{"compound": "Pt3Cu3Al2", "space_group": "Pmmm", "method": "r²SCAN", "color coordinate L*": 81, "a* value": 2, "CIELAB b*": 4, "C*_ab": 5}
{"compound": "VPt6Au", "space_group": "P4/mmm", "method": "r2SCAN + spin-orbit coupling", "orbital magnetic moment of vanadium with spins along c [μB]": 0.070, "μ_orb of V (spins ∥ a) [μB]": 0.081}
{"compound": "Sb3O4F", "space_group": "P2_1/c", "system": "T/K = 300", "method": "r²SCAN", "lattice thermal conductivity κ_L in the a direction [W m-1 K-1]": 1.5, "lattice contribution to the b-axis thermal conductivity [W m-1 K-1]": 1.2, "κ_L,c [W m-1 K-1]": 1.3}
{"compound": "Ir(111) on RuO2(101) (rutile structure)", "method": "r2SCAN+rVV10", "ideal work of separation [J m⁻²]": 2.37, "W_ad (capped at 2γ_metal) [J m⁻²]": 2.37, "contact angle [deg]": 101, "metal–substrate distance [Å]": 1.69}
{"compound": "Ag2BaSiS4", "space_group": "I222", "method": "an optimally tuned hybrid with spin-orbit coupling", "calculated band gap E_g [eV]": 2.45, "observed": "Ag2BaSiS4 (I-42m): band gap 2.2 eV (powder, diffuse reflectance)"}
{"compound": "Ti3Nb3Ir2", "space_group": "Pmm2", "method": "PBEsol", "density of states within about 0.2 eV of the Fermi energy [states/eV per atom]": 0.825, "Hill-averaged shear modulus G_H [GPa]": 84.91, "Young's modulus E in the Hill approximation [GPa]": 224.8, "Poisson's ratio from the Hill-averaged bulk and shear moduli": 0.324, "polycrystalline longitudinal sound velocity [km/s]": 5.570, "transverse elastic wave velocity in the polycrystal [km/s]": 2.843}
{"compound": "Al4Co8Fe3Zr", "space_group": "P4/mmm", "system": "(1 1 4) surface plane", "method": "r²SCAN", "γ_surf [J m⁻²]": 2.38}
{"compound": "AgLaSrSe3", "space_group": "Pnma", "method": "r2SCAN+rVV10 shifted to the HSE06 gap", "calculated excess of the optical onset over the energy gap [eV]": 0.38, "threshold energy for direct absorption of 10 per micrometer [eV]": 3.34, "direct-transition absorption coefficient α(589 nm) [per μm]": 0.00, "ideal solar cell efficiency for a 0.5 μm thick absorber with direct absorption only [%]": 8.0}
{"compound": "Al3VTi2", "space_group": "Cmmm", "method": "r²SCAN", "mean-field ordering temperature [K]": 788, "θ_CW [K]": -343}
{"compound": "PdGeSeS2", "space_group": "C2/m", "system": "(20-1) surface, ending in Se over Pd, from the bulk band edges", "method": "HSE06", "surface IP [eV]": 6.29}
{"compound": "SnRu2Si", "space_group": "P4/mmm", "method": "r²SCAN", "remark": "metallic, and in good metals electrons carry most of the heat", "B/G": 3.29, "longitudinal wave speed c_L [km/s]": 5.57, "shear wave velocity [km/s]": 2.59, "average sound speed v_avg [km/s]": 2.92, "Debye temp. [K]": 356, "κ_ph,min [W m-1 K-1]": 1.0}
{"compound": "Ni9GaSb2", "space_group": "P4/mmm", "method": "r²SCAN", "free-carrier plasma energy without interband screening [eV]": 2.46, "smallest eigenvalue of the unscreened plasma frequency tensor [eV]": 2.01, "energy of the lowest-lying plasmon [eV]": 17.13, "quasi-static Q_LSPR (−ε_1/ε_2) at 633 nm": 0.59, "solar absorptance of an opaque sample [%]": 36, "visible light transmittance of a 10 nm film [%]": 25}
{"compound": "InY2P", "space_group": "R-3m", "method": "PBEsol", "lowest optical-branch frequency at the BZ center (negative for an imaginary mode) [1/cm]": 93.62, "ρ_ph(300 K) in the ab plane [μΩ-cm]": 47.40, "phonon-limited resistivity along the c axis at 300 K [μΩ-cm]": 71.33, "electron-phonon mass enhancement parameter λ": 0.546, "electronic mean free path at T = 300 K [nm]": 4.105}
{"compound": "AlNiF6", "space_group": "C2/m", "method": "LDA", "net magnetization [Bohr magnetons per atom]": 0.12}
{"compound": "amorphous Ta64Mg36 oxide", "method": "r2SCAN+rVV10", "remark": "a learned potential made the glass", "κ_min (Cahill-Pohl, 300 K) [W m-1 K-1]": 0.86, "Cahill–Pohl κ_min(T → ∞) [W m-1 K-1]": 0.94, "v_L [km/s]": 4.48, "shear wave velocity [km/s]": 2.41}
{"compound": "Ca2Rh3IrSn4", "space_group": "P-4m2", "method": "r²SCAN", "imaginary dielectric function ε_2 (interband only) at 3 eV": 7.3, "imaginary dielectric function ε_2 (interband only) at 5 eV": 5.9}